First-principles data

| Crystal | Space group | Case | Method | Remark | Result | experimental value |
|---|---|---|---|---|---|---|
| KAgBi2O4 | C2, monoclinic | - | r2SCAN | - | V/N 17.7 Å3/atom | - |
| KAlGe | P4/nmm | - | r2SCAN | - | formation enthalpy -0.28 eV atom⁻¹ | - |
| wurtzite SiGe | P63mc | (10-10) surface, 6.8 Å film, hydrogen-capped | PBEsol | doubtful | surface energy referenced to the bulk and molecular H2 0.240 J/m² | - |
| LiCaSb | Pnma, orthorhombic | - | HSE06+D3 | - | calculated VBM–CBM gap 0.97 eV | - |
| SnGe4C | I-4m2, tetragonal | - | r2SCAN | - | V/N 20.6 Å3/atom | - |
| SiBrF3 | P21, monoclinic | - | r²SCAN+rVV10 | - | calculated VBM–CBM gap 6.05 eV | - |
| AsCl2F7 | P1, triclinic | - | r²SCAN+D4 | - | density ρ 2.60 g/cm³; energy relative to the most stable decomposition products 116 meV per atom | - |
| IrAl3 | P63/mmc, hexagonal | - | phonons alone in r²SCAN, at 300 K | - | 300 K mean free path of conduction electrons 20.2 nm | - |
| HfWO5 | Pmn21, orthorhombic | +1% biaxial strain in the (010) plane, other dimensions held | LDA | - | average nearest-neighbor distance 1.893 Å; shortest W–neighbor distance in the first coordination shell 1.783 Å; maximum first-shell bond length around tungsten 2.081 Å | - |
| cubic double perovskite Ba2ScTaO6 | - | - | HSE06 | - | calculated direct gap E_g^dir 4.68 eV; bandgap calculated with spin–orbit coupling (SOC) 4.61 eV | band gap = 4.66 eV (powder, diffuse reflectance) |
| B2 ScCd | - | - | the RPA on formation and cohesion (on PBEsol's orbitals) | - | RPA formation energy -0.33 eV atom⁻¹; cohesive energy in the random-phase approximation 2.61 eV atom⁻¹ | - |
| ScNbBe2Si2 | P-6m2 | no spin | r2SCAN | - | shear modulus 110 GPa; E-modulus 260 GPa | - |
| MgZn2P2 | R3m, rhombohedral | - | r²SCAN+rVV10 | - | density ρ 3.78 g/cm³; cohesive energy of the solid 2.89 eV atom⁻¹ | - |
| Na2BaH3Br | I4mm | - | the Bethe-Salpeter equation (on r²SCAN's bands) | - | BSE binding energy of the lowest singlet exciton 0.775 eV; first bright exciton energy above S_1 0.000 meV; total oscillator strength per unit volume of the lowest-energy bright exciton 2.53 per nm³; lowest bright exciton oscillator strength for optimally polarised light 3.8 per nm³; ΔE_ST 246.8 meV | - |
| RbNa2Au3Te3 | R-3c, rhombohedral | - | r2SCAN | - | density ρ 6.44 g/cm³; energy relative to the most stable decomposition products 43 meV per atom; cohesive energy of the solid 2.86 eV atom⁻¹ | - |
| K3Cu3P2 | R-3m, rhombohedral | - | DD-r²SCANH with spin-orbit coupling | - | minimum direct energy gap less the fundamental gap with the dielectric-dependent hybrid DD-r²SCANH 0.08 eV | - |
| InBPSb | P3m1 | - | PET-MAD-S 1.6 (machine-learned potential) | - | wavenumber of the lowest-lying optical phonon at the Brillouin zone centre (negative if imaginary) 67.33 1/cm | - |
| CoSi2 on Si, type B, 2/3 P in plane 2, doped to 3 × 10²⁰ cm⁻³ | - | - | PBE | - | electron injection barrier -0.120 eV; work per unit area to separate the interface into two free surfaces 2.41 J/m²; energy depth of E_F within the slab's own electronic bands 0.12 eV; log₁₀ ρ_c,p -8.18 Ω cm² | - |
| CaCuIn2 | Cmcm | - | r2SCAN | - | density ρ 6.26 g/cm³; energy relative to the most stable decomposition products 39 meV per atom; cohesive energy of the solid 3.10 eV atom⁻¹; electronic density of states at the Fermi level N(E_F) 0.28 per eV per atom | - |
| Li2MnSiO4 | Cmc21, orthorhombic | - | r²SCAN+U | - | density ρ 3.15 g/cm³ | - |
| HfSn2 | P6222 | - | r2SCAN | - | magnetic moment per atom 0.00 μB per atom | - |
| NaNCO | R3m, rhombohedral | - | PBEsol | - | c13 20.67 GPa; c33 94.13 GPa; c44 0.53 GPa; Poisson's ratio (Hill) 0.406 | - |
| BiSbTe3 | C2/m | sheet, 2 layers | PBE+D3(BJ) | - | energy of cleavage 0.47 J/m² | - |
| K2ZrSnTe5 | P-1, triclinic | - | r²SCAN+rVV10 | - | V/N 35.2 Å3/atom | - |